Simulation summary

Within DFT-r2SCAN, hexagonal EuAuAs (space group P6<sub>3</sub>/mmc, #194) is found to have a net moment of 2.33 μB/atom. As measured, EuAuAs (P63/mmc) has a saturation moment per atom of 2.533 μB (in a saturating field, along c, 1.7 K, magnetisation isotherm).

Within DFT-HSE06, Li4MnH6 (space group Im-3m) is found to have a computed band gap of 2.67 eV.

Within DFT-r2SCAN, face-centered cubic Pt (+1.5% biaxial strain in the (001) plane) is found to have a phonon-limited resistivity at 300 K of 11.0 μΩ cm. Experimentally, unstrained Pt (fcc, Fm-3m) has a resistivity of 9.81 μΩ cm (273 K).

Within DFT-PBEsol, rutile SnO2 (space group P42/mnm) (started as rutile) is found to have a lattice constant a of 4.770 Å, a lattice constant c of 3.213 Å, a density of 6.846 g/cm³, a mean distance to the nearest neighbour of 2.066 Å and a shortest distance from Sn to another atom of 2.066 Å. When it is measured, a = 4.736, c = 3.187 Å (diffraction) and the density is 6.95 g/cm³ (298 K).